DFT results

[DFT (r2SCAN)] Ca3Ni2Cu2P4 [P-3m1]: intraband plasma frequency = 3.44 eV, RMS Fermi velocity = 4.97 ×10⁵ m/s, ρ_0λ product = 22.5 ×10⁻¹⁶ Ω m², minimum unscreened plasma frequency = 0.37 eV, largest principal value of ω_p = 4.21 eV, ρλ along the most favorable axis = 15.1 ×10⁻¹⁶ Ω m²
[DFT-PBEsol] baddeleyite-type TiO2 [P21/c], (010) surface, 7.3 Å film: ⟨d_NN⟩ = 1.837 Å, vertical distance between the film's topmost and bottommost nuclei = 6.966 Å, separation of the closest pair of atoms = 1.807 Å
[DFT (r2SCAN)] Sr2CaSbO6 [C2/m], 121Sb Mössbauer spectrum: δ(Sb) relative to InSb = 8.51 mm/s, Sb quadrupole coupling constant = 0.48 mm/s, V_zz(Sb) = -1.09 ×10²¹ V/m², asymmetry parameter η of the Sb EFG tensor = 0.56
[DFT-PBEsol] CsRbMg2As2 [P4mm]: C13 = 12.55 GPa, C33 = 25.84 GPa, C44 = 11.08 GPa, VRH Poisson's ratio = 0.210, v_L (polycrystal) = 3.332 km s⁻¹, aggregate shear-wave velocity V_S = 2.018 km s⁻¹
[DFT (r2SCAN)] ScZrN2 [P4/mmm]: single-crystal elastic constant C11 = 473 GPa, single-crystal elastic constant C12 = 137 GPa, single-crystal elastic constant C13 = 112 GPa, single-crystal elastic constant C33 = 509 GPa, single-crystal elastic constant C44 = 171 GPa, single-crystal elastic constant C66 = 194 GPa
[DFT (r2SCAN)] TaWReBe [F-43m]: E_f = 0.27 eV atom⁻¹
[r2SCAN+rVV10] CsBa3 [Fm-3m]: E_f = 0.14 eV atom⁻¹
[DFT (r2SCAN)] YCo2AsN [Cmcm], (100)-oriented surface, YCo2AsN termination above YCo2AsN: isotropic surface stress f (tensile positive) = 0.4 N/m
[hybrid DFT (HSE06)] Ba3Nb2Re2O12 [Pn-3m]: calculated bandgap energy = 0.69 eV
[DFT (r2SCAN)] Zr4CN3 [R-3m], (01-15)-oriented surface: work function φ = 2.98 eV
[hybrid DFT (HSE06)] YAuSi [Pnma], (001) surface, 15.4 Å film (remark: doubtful: it includes the strain energy of another functional's geometry): surface formation energy = 1.69 J m⁻²
[r2SCAN+rVV10] CsNaMg2P2 [P4mm]: energy above the hull (EAH) = 46 meV atom⁻¹, cohesive energy = 2.85 eV atom⁻¹, theoretical density = 2.76 g/cc
[DFT (r2SCAN)] magnesium tin nitride [I-42d], (110)-oriented surface, 3.4 Å film: calculated bandgap energy = 1.41 eV; vs experimental value: bulk MgSnN2 (alloy, Fm-3m): band gap = 2.3 eV
[MACE-MPA-0 (machine-learned potential)] PdIn2 [I4/mcm]: atomic volume = 21.1 Å^3/atom
[DFT (r2SCAN)] Ce2AlGe6 [C2/m]: Ge 4s electron count per atom (filled states) = 1.3, occupied Ge 4s band center relative to the Fermi level = -8.84 eV, Ge 4p electron count per atom (filled states) = 2.7, occupied Ge 4p band center relative to the Fermi level = -3.39 eV
[r2SCAN+rVV10] ZrPoS [P3m1]: Zr 4d partial density of states at the Fermi level per eV per Zr atom = 0.52, Po 6p partial density of states at the Fermi level per eV per Po atom = 0.085, S 3p partial density of states at the Fermi level per eV per S atom = 0.12
[DFT (r2SCAN)] V2Ni3Ga [Cmmm]: ⟨μ_spin(V)⟩ including induced moments = 2.14 μB
[DFT (r2SCAN)] W2Mn3Os [P63/mmc]: net magnetization = 0.00 Bohr magnetons per atom
[hybrid DFT (HSE06)] Sr4SnSe5 [I4]: calculated direct band gap = 2.53 eV, calculated band gap including spin-orbit coupling = 2.45 eV, calculated direct gap E_g,dir with spin-orbit coupling included = 2.48 eV
[DFT (r2SCAN)] Tl2Ba2O5 [Pnma]: Tl 6s electron count per atom (filled states) = 0.9, occupied Tl 6s band centre relative to the VBM = -5.66 eV, Tl 6p electron count per atom (filled states) = 0.8, occupied Tl 6p band centre relative to the VBM = -3.12 eV, Ba 5p electron count per atom (filled states) = 5.9, occupied Ba 5p band centre relative to the VBM = -11.34 eV
[DFT (r2SCAN)] LaAlIrO6 [P-31c], at 600 K: upper cut-off frequency enclosing 50% of the integrated spectral thermal conductivity κ(ω) for 100 nm grains = 70 cm^-1, upper cut-off frequency enclosing 90% of the integrated spectral thermal conductivity κ(ω) for 100 nm grains = 229 cm^-1
[DFT (r2SCAN)] Nd5GeSe4 [I4/m]: atomic volume = 27.1 Å^3/atom
[r2SCAN+rVV10 with HSE06 band edges] SnS2 on InSe: conduction-band edge of SnS2 above that of InSe = -0.838 eV
[r2SCAN+U+rVV10] sodium hexachloromolybdate(III) [P-31c]: average electron effective mass = 4.40 m_e
[r2SCAN+U+rVV10] Ni(NH3)2C2O4 [C2/c]: m_e* (DOS) = 7.5 m_e, effective DOS N_c (T = 300 K) = 5.1e+20 cm⁻³, E(next same-spin CB) − E(lowest CB) = 0.27 eV, m_h* = 4.5 m_e, density-of-states mass m_d* for holes = 4.3 m_e, VB effective density of states at 300 K = 2.2e+20 cm⁻³
[r2SCAN+rVV10] MnH2Te2 [C2/m]: μ_0M_s = 0.32 T, electron spin polarisation at ε_F = 76 %
[DFT (r2SCAN)] YZnAlGe2 [P3m1]: modulus of rigidity = 47.4 GPa, Young's modulus = 119 GPa, Poisson's ratio ν = 0.25, theoretical density = 5.30 g/cc, bulk modulus B = 79.3 GPa, universal anisotropy = 0.41
[hybrid DFT (HSE06)] Na2CeS3 [C2/m]: calculated bandgap energy = 2.46 eV
[r2SCANh] TlCu15Mo8O32 [C2]: net magnetization = 0.00 Bohr magnetons per atom
[r2SCAN + SOC] C2H5LiO2 [Pbca]: valence-band spin splitting = 0.00 meV, valence-band spin-splitting coefficient α = 0.00 eV Å, conduction band spin-splitting energy = 0.00 meV, conduction-band spin-splitting coefficient α = 0.00 eV Å
[hybrid DFT (HSE06)] BeZn2Te3, (100) thin film, about 8 Å thick ({110} on the underlying cubic axes): ionization energy = 5.73 eV
[r2SCAN+rVV10] C12H44N4O16P4 [P-1]: effective electron mass at 24° to the [11−1] direction = 0.89 m_e, electron effective mass m* along a direction tilted 14° from the reciprocal axis a* = 1.0 m_e, effective mass m_n* for electrons 10° away from the c axis = 1.2 m_e